Simulation summary

| Formula | Symmetry | Case | Functional | Remark | Result | measured |
|---|---|---|---|---|---|---|
| CdI2-type germanium diiodide | P-3m1, trigonal | geometry from r2SCAN plus rVV10 nonlocal correlation | HSE06 with spin-orbit coupling | - | calculated least direct gap 2.43 eV | band gap 2.59 eV (optical measurement) |
| Cd2FeGeO4 | P1, triclinic | - | hybrid DFT (HSE06) | - | calculated least direct gap 2.01 eV | - |
| WSiP3 | P-3m1 | - | hybrid DFT (HSE06) | - | calculated least direct gap 1.00 eV | - |
| K3NaCe3S8 | R-3m, rhombohedral | - | hybrid DFT (HSE06) | - | calculated least direct gap 2.01 eV; calculated band gap with spin-orbit coupling 1.84 eV; calculated least direct gap with spin-orbit coupling 1.89 eV | - |
| Sr3Mn2TiO9 | P-3m1, trigonal | - | hybrid DFT (HSE06) | - | calculated least direct gap 2.97 eV | - |
| TlTiO(PO4) (thallium titanyl phosphate) | Pnna, orthorhombic | - | hybrid DFT (HSE06) | - | calculated least direct gap 3.58 eV; calculated band gap with spin-orbit coupling 3.56 eV; calculated least direct gap with spin-orbit coupling 3.56 eV | - |
| cubic BaZrO3 | Pm-3m | - | PBE+D3 | - | calculated least direct gap 3.43 eV | smallest direct gap 4.86 eV (cubic perovskite, UV-visible transmittance) |
| Pb3Cd2O8 | P63mc, hexagonal | - | r2SCANh | - | calculated least direct gap 1.13 eV; density 8.47 g/cm³; energy above competing phases 40 meV/atom | - |
| Ba2NiMnClF7 | P21/m, monoclinic | - | r2SCAN+U | - | calculated least direct gap 3.46 eV | - |
| K2V(CO3)(PO4) | P21/m, monoclinic | - | r2SCAN+U | - | calculated least direct gap 1.67 eV | - |
| Ba2YF7 | P21/c, monoclinic | - | hybrid DFT (HSE06) | - | calculated least direct gap 9.21 eV; calculated band gap with spin-orbit coupling 9.20 eV | - |
| AcInSeS | I-4m2, tetragonal | - | hybrid DFT (HSE06) | - | calculated least direct gap 0.93 eV | - |
| Sn6Ge | P42/ncm, tetragonal | - | hybrid DFT (HSE06) | - | calculated least direct gap 0.48 eV | - |
| Al2S3 (aluminum sulfide) | Cmc21, orthorhombic | - | hybrid DFT (HSE06) | - | calculated least direct gap 4.00 eV; calculated band gap with spin-orbit coupling 3.65 eV | Al2S3 (wurtzite): band gap 4.1 eV (298 K); Al2S3 (α, P61): band gap 4.1 eV (300 K) |
| Cs3Na3MgBr8 | R-3m, rhombohedral | - | hybrid DFT (HSE06) | - | calculated least direct gap 5.10 eV; calculated band gap with spin-orbit coupling 4.93 eV; calculated least direct gap with spin-orbit coupling 4.93 eV | - |
| CeTiO3Br | C2/m, monoclinic | - | hybrid DFT (HSE06) | - | calculated least direct gap 2.62 eV | - |
| NaTbSiS4 | P21/m, monoclinic | - | hybrid DFT (HSE06) | 4f levels left out | calculated least direct gap 3.56 eV | - |
| LiCaBi | Pnma, orthorhombic | - | hybrid DFT (HSE06) | - | calculated least direct gap 1.04 eV; calculated band gap with spin-orbit coupling 0.47 eV; calculated least direct gap with spin-orbit coupling 0.47 eV | - |
| Sb3O2S3 | I4/mmm, tetragonal | - | hybrid DFT (HSE06) | - | calculated least direct gap 0.42 eV; calculated band gap with spin-orbit coupling 0.26 eV; calculated least direct gap with spin-orbit coupling 0.26 eV | - |
| SiC2N2O6F6 | P-3m1, trigonal | - | hybrid DFT (HSE06) | - | calculated least direct gap 4.72 eV | - |
| BaMoOF4 | Pbcm | - | hybrid DFT (HSE06) | - | calculated least direct gap 1.55 eV | - |
| Sr2ZnPN | P21/m, monoclinic | - | DFT (r2SCAN) | - | calculated least direct gap 1.53 eV | - |
| BeCdSn2P4 | I-4, tetragonal | - | hybrid DFT (HSE06) | - | calculated least direct gap 1.59 eV; calculated band gap with spin-orbit coupling 1.55 eV | - |
| β-MgMoO4 | C2/m | - | hybrid DFT (HSE06) | - | calculated least direct gap 5.43 eV; density 3.79 g/cm³; energy above competing phases -27 meV/atom | optical gap 4.97 eV (the energy at which the edge's Urbach tails converge, from 100 to 500 K, by optical absorption, on a single crystal) |